β-Sn: theory against experiment

Band gap. Calculations give 0.00 eV with LDA, 0.00 eV with mTASK, 0.00 eV with vdW-DF, 0.00 eV with r²SCAN, 0.00 eV with SG4, 0.00 eV with r²SCAN+rVV10, 0.00 eV with PBE, 0.00 eV with PBEsol, 0.00 eV with MGGAC, 0.00 eV with rVV10, 0.00 eV with PBE+D2, 0.00 eV with OFR2, 0.00 eV with r²SCAN-L and 0.00 eV with HSE06. Experiment gives 0 eV (a metal, no gap).

Debye temperature. Calculations give 208 K with r²SCAN. In the lab it is 199 K (calorimetric, low-temperature limit), 195 K (white) and 200 K (low-temperature value).

Electron-phonon coupling. Calculations give 0.776 with PBEsol, 0.77 with PBEsol with spin–orbit coupling, 0.79 with Eliashberg theory (on r²SCAN's linear response, with PBEsol's spin-orbit correction) and 0.787 with r²SCAN. Experiment gives 0.6 (by McMillan's formula, inverted McMillan formula from Tc and the Debye temperature) and 0.72 (tunnelling).

Poisson's ratio. Calculations give 0.366 with PBEsol, 0.309 with r²SCAN, 0.378 with MACE-MPA-0 (machine-learned potential), 0.398 with PET-OMAD-S (machine-learned potential) and 0.316 with LDA. Experiment gives 0.33 (beta (white tin)) and 0.36.

Resistivity at 300 K. Calculations give 9.829 μΩ cm with PBEsol, 11 μΩ cm with r²SCAN, 11.26 μΩ cm with the Boltzmann equation for a metal (on r²SCAN's electron-phonon coupling, with PBEsol's spin-orbit correction) and 10 μΩ cm with PBEsol with spin–orbit coupling. Experiment gives 11.5 μΩ cm (body-centred tetragonal, 298 K) and 11.4 μΩ cm (body-centred tetragonal).

Lattice constant c. Calculations give 3.167 Å with PBEsol, 3.227 Å with PBE, 3.206 Å with r²SCAN and 3.135 Å with LDA. Measurements give 3.16 Å (white tin (tetragonal)), 3.181 Å (β (white tin), body-centred tetragonal) and 3.18 Å (tetragonal, 298 K).

Heat capacity at 300 K. Calculations give 26 J/(K mol Sn) with r²SCAN. In the lab it is 26.4 J/(mol K) (heat capacity, β (tetragonal)) and 26.8 J/(mol K) (heat capacity, body-centred tetragonal).

Thermal expansion at 300 K. Calculations give 21 10⁻⁶/K with r²SCAN. Experiment gives 23.5 10⁻⁶/K (β (body-centered tetragonal), 300 K) and 23.4 10⁻⁶/K (polycrystal, 273 to 373 K, 99.8% minimum purity).

Lattice constant a. Calculations give 5.931 Å with PBE, 5.865 Å with r²SCAN, 5.781 Å with LDA and 5.825 Å with PBEsol. Experiment gives 5.832 Å (body-centred tetragonal, 298 K) and 5.831 Å (beta, tetragonal).

C66. Calculations give 30.8 GPa with r²SCAN. Measurements give 22.7 GPa (tetragonal, single crystal, 298 K, adiabatic), 22.65 GPa (tetragonal, single crystal, 293 K, adiabatic), 23.36 GPa (white tin, single crystal, 288 K) and 24 GPa (β, single crystal, 301 K, adiabatic).